DFT-PBEsol gives strontium lead oxide (SrPbO3) (R-3) a frequency of the lowest Γ-point optical mode (negative values denote imaginary frequencies) of 98.08 cm⁻¹, an average electronic part of the relative permittivity of 4.801, a static refractive index n(0) averaged over directions of 2.191 and a signed birefringence (n_ε − n_ω) of -0.209.
DFT-r2SCAN predicts that barium scandium zirconium oxide (Ba3Sc2ZrO9) (P-3m1) has a shear modulus μ of 69.0 GPa, a Young modulus of 177 GPa, a Poisson's ratio σ of 0.28, a ρ_calc of 5.54 g/cm^3, a modulus of hydrostatic compression of 136 GPa and a universal elastic anisotropy index of 0.24.
DFT-r2SCAN predicts that TaMnFe2C (P4/mmm) has a maximum sphere-projected spin moment of 1.74 μ_B.
DFT-HSE06 predicts that the Li-Au-Zn-Al compound LiAu2ZnAl (P3m1) has a volume of 17.1 A^3/atom.
DFT-r2SCAN predicts that Ca4 S3 Se1 (P2/c) has a convex hull distance ΔE_hull of 7 meV per atom, a crystal binding energy relative to isolated atoms of 4.89 eV/atom and a ρ_calc of 2.92 g/cm^3.
r2SCAN+D3(BJ) gives orthorhombic AgAlO2 a theoretical band-gap energy of 1.23 eV. In experiments on it, the band gap is 2.95 eV (powder).
PET-MAD-S 1.6 (machine-learned potential) gives Ba6SrCa2Zn3 (Cmm2) (+3% biaxial strain in the (001) plane, other dimensions held) (remark: without LO-TO splitting) a highest Γ-point phonon frequency of 130 cm⁻¹.
r2SCAN+rVV10 gives an Al (111)/NiSi (210) stack (remark: this method failed its lab check) a work of separation of 2.39 J/m², a min(W_sep, 2γ_metal) of 2.06 J/m² and a Young–Dupré contact angle of 0 °.
DFT (LDA) predicts that cesium rubidium potassium iodide (CsRbK2I4) (P2/m) (P = 4 GPa) has a theoretical minimum direct band gap of 3.691 eV.
DFT-r2SCAN gives the Ti-Co-In compound TiCoIn (Cmcm) an unscreened intraband plasma energy of 4.11 eV, a lowest of the three principal unscreened plasma energies of 2.07 eV, a lowest plasmon excitation energy of 13.19 eV, a fraction of incident sunlight absorbed by an opaque specimen of 39 %, a light transmittance τ_v of a 10 nm layer of 13 % and a hyperbolic bandwidth of 0.00 eV.
DFT-r2SCAN gives lanthanum cobalt silicide (La12Co6Si) (Im-3) a partial DOS of La 5d states at E_F per eV and La atom of 0.56, a partial DOS of La 4f states at E_F per eV and La atom of 0.059, a partial DOS of Co 3d states at E_F per eV and Co atom of 0.50 and a partial DOS of Si 3p states at E_F per eV and Si atom of 0.21.
DFT-r2SCAN predicts that As1 Be2 P1 (P212121) has a volume of 14.4 A^3/atom.
r2SCAN+rVV10 predicts that the (100) surface of Cd2Sn2As3P (C2) (ending in half a plane of As over CdSn) has a tensile surface stress τ averaged over in-plane directions of 1.1 N/m.
PET-OMat-S (machine-learned potential) gives the Y-Au-Zn-Ga compound Y4Au2ZnGa (R-3m) an elastic constant C44 of 23.90 GPa, a polycrystalline Poisson's ratio ν (Hill average) of 0.329, a longitudinal wave speed c_L in a polycrystal of 3.684 km/s, a v_t (polycrystal) of 1.858 km/s and an elastic Debye temperature θ_D of 217.1 K.
DFT-r2SCAN gives the Ba-Ag-Au-Zn compound Ba2AgAu4Zn3 (P-4m2) a V_zz(Ba) of -0.89 ×10²¹ V/m², an EFG asymmetry (Ba) of 0.38, a magnitude of the Ba quadrupole coupling constant of 5.07 MHz, a maximum barium nuclear quadrupole resonance (NQR) frequency of 2.60 MHz, a V_zz(Ag) of 4.68 ×10²¹ V/m² and an EFG asymmetry (Ag) of 0.00.
r2SCAN+rVV10 predicts that Ba3 Cl3 P1 (Pm-3m) has a shear modulus μ of 18 GPa and a Young modulus of 46 GPa.
r2SCAN+rVV10 gives Rb2K3Br5 (C2/m) an E(VB) − E(VB−1) of 0.00 eV.
DFT-HSE06 predicts that barium lanthanum silver telluride (BaLaAgTe3) (P21/m) has a theoretical band-gap energy of 1.35 eV.
PET-OMat-S+D3(BJ) (machine-learned potential) gives Sc3Ga2Al2N7 (R3m) (-1.2% uniaxial strain along [11-20]) a volume of 9.8 A^3/atom.
DFT-r2SCAN gives NbMn4Cd (F-43m) a frequency of the lowest Γ-point optical mode (negative values denote imaginary frequencies) of -69.26 cm⁻¹.
DFT-PBEsol gives Br1 Cd1 S2 Sb1 (C2/m) a static dielectric constant κ of 41.8.
DFT-r2SCAN gives iridium silicide (Ir2Si) (Pnma) (at 300 kelvin) a size of cubic forces relative to harmonic forces in per cent for classical thermal motion of 17, a four-phonon percentage of the total scattering rate of heat-carrying phonons of 6 and an off-diagonal contribution to lattice thermal conductivity in percent of 3.
DFT-r2SCAN predicts that the Sc-Co-Pd compound Sc5CoPd4 (P4/mmm) has an intensity reflection coefficient at 450 nm of 35 %, an intensity reflection coefficient at 550 nm of 37 %, an intensity reflection coefficient at 633 nm of 49 % and an intensity reflection coefficient at 650 nm of 51 %.
DFT-r2SCAN gives YSi (Pnma) an unscreened intraband plasma energy of 3.59 eV, a lowest of the three principal unscreened plasma energies of 2.32 eV, a lowest plasmon excitation energy of 14.88 eV, a fraction of incident sunlight absorbed by an opaque specimen of 52 %, a light transmittance τ_v of a 10 nm layer of 31 % and a hyperbolic bandwidth of 0.18 eV.